AlCd3O6Sc [No. 160], at p = 16 GPa / DFT-HSE06 / ΔV/V -9.118 %
Sc2MoRh9 [P4/mmm] / DFT-r2SCAN / orbital-resolved DOS at E_F for Sc 3d (eV⁻¹ per Sc atom) 0.56 / orbital-resolved DOS at E_F for Mo 4d (eV⁻¹ per Mo atom) 0.86 / orbital-resolved DOS at E_F for Rh 4d (eV⁻¹ per Rh atom) 0.75
α-Co [No. 194] / MACE-MPA-0 (machine-learned potential) / atomic volume 11 Å^3/atom; vs observed: volume = 11.07 Å³/atom (diffraction)
HgI6Ti2 [No. 12] / r2SCAN+U+rVV10 / hole effective mass along c 0.35 m_e / hole effective mass along b 0.69 m_e / hole mass along the a-axis 0.73 m_e
Ga6MgZn6 [No. 71] / DFT-r2SCAN / ω_p 6.61 eV / Fermi velocity v_F (rms) 9.96 ×10⁵ m/s / figure of merit ρ_0λ 12.0 ×10⁻¹⁶ Ω m² / min. plasma freq. 5.84 eV / highest plasma frequency ω_p in any direction 7.33 eV / ρλ along the most favorable axis 10.2 ×10⁻¹⁶ Ω m²
(10-1)-oriented Mo3O14P2Sr surface [No. 11], top layer O, then MoO3 / r2SCAN+U / sphere-integrated magnetisation of the outermost molybdenum atoms 0.43 Bohr magnetons
GaInO4Zn [No. 10], (N_O–Si_Ga) defect complex, ordered alloy / DFT-HSE06 (remark: N_O(+5) may not be converged) / binding energy (p-type limit, E_F = E_v, energy cost of separating the pair) -3.03 eV
Ca3Cl8Pb [No. 166] / r2SCAN+rVV10 / theoretical minimum vertical band gap in the presence of SOC 4.13 eV
Ga3PtRh [No. 71] / DFT-r2SCAN / reflectivity (450 nm) 51 % / reflectivity (550 nm) 56 % / reflectivity (633 nm) 58 % / reflectivity (650 nm) 59 %
Cr3NbO24P6 [No. 146] / DFT-HSE06 / theoretical minimum vertical gap between the valence and conduction bands 0.93 eV
BaAgSeF [P4/nmm], electrons / r2SCAN+SOC / thermoelectric power (TEP) at 600 K with doping of 1e+18 per cubic centimetre -449 μV/K / thermoelectric power (TEP) at 600 K with doping of 1e+19 per cubic centimetre -256 μV/K / thermoelectric power (TEP) at 600 K with doping of 1e+20 per cubic centimetre -97 μV/K
Cs3Er2Se6Sm [No. 12] / r2SCAN+rVV10 / hole effective mass along b 0.55 m_e / hole mass along the a-axis 0.55 m_e / m_h* (⊥ ab plane) 4.0 m_e